Simulation summary

Ge2NiRuSr (I-4m2, #119), -1.5% biaxial strain in the (001) plane by MACE-MPA-0 (machine-learned potential) (remark: without LO-TO splitting) -> highest Γ-point phonon frequency 237 cm-1
Bi2IO4Tm (P4/mmm, #123) by DFT-r2SCAN (remark: without LO-TO splitting) -> highest Γ-point phonon frequency 548 cm-1
tetragonal LaVO4 (I41/amd) by DFT-r2SCAN (remark: without LO-TO splitting) -> highest Γ-point phonon frequency 885 cm-1; vs expt.: LaVO4 (monazite, P21/c): highest zone-centre phonon = 881 cm⁻¹ (infrared)
AuBCuGaO4 (I-4, #82) by DFT-r2SCAN (remark: without LO-TO splitting) -> highest Γ-point phonon frequency 853 cm-1
Cu2LiO2 (Pnma, #62) by DFT-r2SCAN (remark: without LO-TO splitting) -> highest Γ-point phonon frequency 626 cm-1
Ag8Si (I4/mmm, #139) by PET-OMAD-S (machine-learned potential) (remark: without LO-TO splitting) -> highest Γ-point phonon frequency 175 cm-1
CN2Nb3Ru (Immm, #71) by MACE-MPA-0 (machine-learned potential) (remark: without LO-TO splitting) -> highest Γ-point phonon frequency 589 cm-1
CuLuO2 (R-3m, #166), +2% biaxial strain in the (10-10) plane, other dimensions held by MACE-MPA-0 (machine-learned potential) (remark: without LO-TO splitting) -> highest Γ-point phonon frequency 580 cm-1
LiCd2AlSe4 (I-42m) by DFT-HSE06 (remark: without LO-TO splitting) -> highest Γ-point phonon frequency 357 cm-1
Hg2S2Te3Zn3 (Imm2, #44), +1% uniaxial strain along [100] by DFT-PBEsol (remark: without LO-TO splitting) -> highest Γ-point phonon frequency 264 cm-1
SeTeZn2 (Pmmn, #59) by DFT (LDA) (remark: without LO-TO splitting) -> highest Γ-point phonon frequency 174 cm-1
Al5P3As2 (Imm2), at 2 GPa by DFT-r2SCAN (remark: without LO-TO splitting) -> highest Γ-point phonon frequency 458 cm-1
Pb3SeSn2Te4 (R-3m, #166), +1.6% biaxial strain in the (11-20) plane, other dimensions held by DFT-PBEsol (remark: without LO-TO splitting) -> highest Γ-point phonon frequency 130 cm-1
Ir3Mg (Imm2, #44), -2.25% biaxial strain in the (001) plane by PET-OMat-S (machine-learned potential) (remark: without LO-TO splitting) -> highest Γ-point phonon frequency 360 cm-1
trigonal selenium by rVV10 (remark: without LO-TO splitting) -> highest Γ-point phonon frequency 193 cm-1; vs expt.: highest zone-centre phonon = 233 cm⁻¹ (trigonal, vibrational spectroscopy)
SrNiH6 (R-3m) by MACE-MPA-0+D3(BJ) (machine-learned potential) (remark: without LO-TO splitting) -> highest Γ-point phonon frequency 1884 cm-1
hausmannite (trimanganese tetraoxide) by r²SCAN+D3 (remark: D3 may have made this false; without LO-TO splitting) -> highest Γ-point phonon frequency 633 cm-1; vs expt.: highest zone-centre phonon = 660 cm⁻¹ (tetragonal spinel, single crystal, 300 K, Raman scattering)
barium germanate (P2_12_12_1, #19) by DFT-r2SCAN (remark: without LO-TO splitting) -> highest Γ-point phonon frequency 809 cm-1
Zr5Au3 (P4/mmm) by MACE-MPA-0 (machine-learned potential) (remark: without LO-TO splitting) -> highest Γ-point phonon frequency 203 cm-1
1T-hafnium disulphide, +3.6% uniaxial strain along [1-100] by rev-vdW-DF2 (remark: without LO-TO splitting) -> highest Γ-point phonon frequency 320 cm-1; vs expt.: unstrained HfS2 (1T, P-3m1): highest zone-centre phonon = 340.2 cm⁻¹ (300 K, Raman scattering)
cubic double perovskite Ba2CaMoO6 by DFT-r2SCAN (remark: has imaginary modes; without LO-TO splitting) -> highest Γ-point phonon frequency 811 cm-1; vs expt.: highest zone-centre phonon = 802 cm⁻¹ (powder, Raman)
CuZn7 (Fmmm, #69) by DFT (LDA) (remark: doubtful: it relaxed to a cell whose proportions differ from the given one's by over 8%; without LO-TO splitting) -> highest Γ-point phonon frequency 252 cm-1
BeCd2Te4Zn (R3m, #160), +2% biaxial strain in the (0001) plane by DFT-PBEsol (remark: without LO-TO splitting) -> highest Γ-point phonon frequency 461 cm-1
In2Ni2Sr (C2/m, #12) by MACE-MPA-0 (machine-learned potential) (remark: without LO-TO splitting) -> highest Γ-point phonon frequency 183 cm-1